Computed values

Ba2Pt6SiP (R-3m)
functional: r2SCAN meta-GGA
bulk modulus: 131 GPa

ordered Si0.5Ge0.5S2 (P-3m1), superlattice with 1/1 periodicity
functional: HSE06+D3
density: 3.312 g/cm³
mean distance to the nearest neighbour: 2.338 Å
lattice constant a: 3.323 Å
lattice constant c: 12.00 Å
mean distance from Si to its 6 nearest neighbours: 2.310 Å
mean distance from Ge to its 6 nearest neighbours: 2.367 Å

ZnGa2TeS3 (P1)
functional: HSE06 hybrid DFT
computed band gap: 2.7 eV

bixbyite In2O3, p-type carriers
functional: r2SCAN+SOC
remark: The holes are so heavy that they may hop rather than move in bands, which the calculation assumes
Seebeck coefficient at 300 K (doping 1e+18 per cm³): 807 μV/K
Seebeck coefficient at 300 K (doping 1e+19 per cm³): 609 μV/K
Seebeck coefficient at 300 K (doping 1e+20 per cm³): 410 μV/K
Seebeck coefficient at 300 K (doping 1e+21 per cm³): 213 μV/K

Ni(111)/rock salt-type LiF(001) stack
functional: r2SCAN+rVV10
remark: this method failed a lab check: a work of adhesion's change between two substrates
work of separation: 0.40 J/m²
work of adhesion (at most twice the metal's surface energy): 0.40 J/m²
contact angle: 147 degrees

CeMg2Si2-type BaPd2As2
functional: r2SCAN meta-GGA
highest phonon frequency: 231 cm-1
mean phonon frequency: 115 cm-1
Debye temperature of the mean phonon frequency: 221 K
widest phonon gap: 0 cm-1
zero point energy: 21.5 meV/atom
isochoric specific heat at 298 K: 0.242 J/(g K)
measured: Debye temperature 259 K (calorimetric, low-temperature heat capacity)

Y3Au3Sb4 (I-43d), gold antisite on the yttrium site, at the allowed chemical potentials that minimize its formation energy
functional: r2SCAN with HSE06 band edges
remark: further charges may be stable
formation energy with Fermi level at valence band top (charge 0): 1.91 eV
formation energy with Fermi level at valence band top (charge -1): 2.04 eV
formation energy with Fermi level at valence band top (charge -2): 2.19 eV

UCo4Sn (F-43m)
functional: r2SCAN meta-GGA
nearest neighbours (Co–Co): 2.48 Å
nearest neighbours (Co–Sn): 2.92 Å
nearest neighbours (U–Co): 2.92 Å

In3Ga2As4Sb (R3m)
functional: PET-OMAD-S (machine-learned potential)
volume: 27 Å³ per atom

Pb4SSe2Te (P2/m)
functional: SevenNet-0 (machine-learned potential)
lowest optical phonon at the zone centre (negative if imaginary): -44.88 cm⁻¹

MgGe(PO4)2 (C2/m)
functional: Boltzmann equation in the hybrid HSE06
share of the lattice thermal conductivity that is tunnelling between modes in HSE06 at 300 K: 6.43 %
ratio of the best direction's lattice thermal conductivity to the worst's at 300 K by the Boltzmann equation in HSE06: 2.95
lattice thermal conductivity in its worst direction at 300 K by the Boltzmann equation in HSE06: 3.10 W/(m K)
mean width of the phonons, as a share of their frequency, in HSE06 at 300 K: 2.4 %
mean lattice thermal conductivity at 300 K by the Boltzmann equation in HSE06: 6.72 W/(m K)

Nb4NiB (P4/mcc)
functional: r2SCAN meta-GGA
plasma frequency: 2.59 eV
rms Fermi velocity: 2.68 ×10⁵ m/s
resistivity times mean free path: 21.1 ×10⁻¹⁶ Ω m²
lowest plasma frequency: 2.21 eV
highest plasma frequency: 3.22 eV
resistivity times mean free path along best axis: 14.3 ×10⁻¹⁶ Ω m²

layered hexagonal MgMoN2, substitutional aluminum impurity at the magnesium site, at the allowed chemical potentials that minimize its formation energy
functional: r2SCAN with HSE06 band edges
remark: further charges may be stable
formation energy with Fermi level at valence band top (charge +1): 0.30 eV
formation energy with Fermi level at valence band top (charge 0): 1.51 eV

Mg6Ni3Mn2O12 (C2), temperature: 300
functional: r2SCAN+U
remark: without scattering by spins
lattice thermal conductivity in its best direction at 300 K by the Boltzmann equation in r2SCAN+U: 10.02 W/(m K)
mean lattice thermal conductivity with one isotope of each element at 300 K by the Boltzmann equation in r2SCAN+U: 9.79 W/(m K)
lattice thermal conductivity along a at 300 K by the Boltzmann equation in r2SCAN+U: 9.35 W/(m K)
lattice thermal conductivity along b at 300 K by the Boltzmann equation in r2SCAN+U: 10.02 W/(m K)
lattice thermal conductivity along c at 300 K by the Boltzmann equation in r2SCAN+U: 9.67 W/(m K)

CeB2C2 (P4/mbm)
functional: r2SCAN meta-GGA
mean Bader basin volume (Ce): 18.6 Å³
mean Bader basin volume (B): 3.7 Å³
mean Bader basin volume (C): 14.7 Å³

CaScMg2Au4 (R-3m)
functional: r2SCAN meta-GGA
field gradient Vzz (Ca): 0.00 ×10²¹ V/m²
field gradient Vzz (Sc): -0.24 ×10²¹ V/m²
field gradient's asymmetry (Sc): 0.00
quadrupole coupling size (Sc): 1.28 MHz
highest NQR line (Sc): 0.273 MHz
field gradient Vzz (Mg): 0.34 ×10²¹ V/m²

PdCoO2(01-12) [R-3m] on a Pt(110) [Fm-3m] substrate, fit 3
functional: r2SCAN+rVV10
work of separation: 2.45 J/m²
shortest distance across: 2.04 Å
contact potential: -0.232 eV

BiSiTe3 (R-3)
functional: HSE06+SOC
undoped carriers of each sign (300 K): 1.2e+15 per cm³
undoped carriers of each sign (600 K): 2.4e+17 per cm³
undoped carriers of each sign (900 K): 2.2e+18 per cm³

Hf3Te2 (I4/mmm), at 600 K
functional: r2SCAN+rVV10
median free path (heat carriers): 19 nm
median speed (heat carriers): 1.9 km/s
median lifetime (heat carriers): 8.2 ps

chalcopyrite CaGeN2
functional: GW (G₀W₀@r2SCAN)
computed least direct gap: 4.33 eV
quasiparticle weight at valence top: 0.78
quasiparticle weight at conduction bottom: 0.82
computed band gap with spin-orbit coupling: 4.33 eV
computed least direct gap with spin-orbit coupling: 4.33 eV

FeNi5 (Cmmm), constrained to the PdNi5 lattice
functional: r2SCAN meta-GGA
remark: without LO-TO splitting
top optical phonon: 257 cm⁻¹

NbRh3 (Pm-3m)
functional: MACE-MPA-0 (machine-learned potential)
remark: without LO-TO splitting
top optical phonon: 191 cm⁻¹

ordered Si0.5Ge0.5 (Pmm2), substitutional phosphorus impurity at the silicon site (site 3 of 5), 1-in-16 replacement
functional: r2SCAN meta-GGA
computed widest gap near the Fermi level: 0.633 eV
computed gap between filled and empty levels: 0.000 eV
measured: Si0.5Ge0.5 (alloy, amorphous): optical gap 1.43 eV (film, hydrogenated a-Si,Ge:H, about 50 at.% Ge, magnetron sputtered, Tauc plot)

antiperovskite Na3OBr(210) surface
functional: r2SCAN meta-GGA
surface energy: 0.6 J/m²

CaSbAsO6 (P-31c)
functional: HSE06 hybrid DFT
computed band gap: 5.1 eV

TiB2/CdZnTe2(001)
functional: r2SCAN meta-GGA
interface energy: 2.19 J/m²

InS(211) surface (I4/mmm), outermost layer S, subsurface In, from the bulk band edges
functional: r2SCAN meta-GGA
surface ionization energy: 4.7 eV

HfGeO4 (I4_1/a)
functional: r2SCAN, quasi-harmonic to first order
thermal expansion along c at 300 K by r2SCAN: 7.2 10⁻⁶/K

Cu2MgSe2 (R-3m), electrons in the conduction band
functional: HSE06+SOC
highest power factor over relaxation time (300 K): 1.3 ×10¹⁰ W/(m K² s)
highest power factor over relaxation time (600 K): 3.7 ×10¹⁰ W/(m K² s)
highest power factor over relaxation time (900 K): 6.6 ×10¹⁰ W/(m K² s)

Ta2AlC MAX phase, substitutional manganese impurity at the aluminum site, doped with 25% manganese
functional: HSEsol
density of states within about 0.4 eV of the Fermi level: 0.262 states/eV per atom

TaP2 (C2/m)
functional: r2SCAN meta-GGA
net moment: 0.0 μB per atom

ZnFe(O2)F5 (Imma)
functional: r2SCAN+U
field gradient Vzz (O): 15.1 ×10²¹ V/m²
field gradient's asymmetry (O): 0.09
quadrupole coupling size (O): 9.37 MHz
highest NQR line (O): 2.81 MHz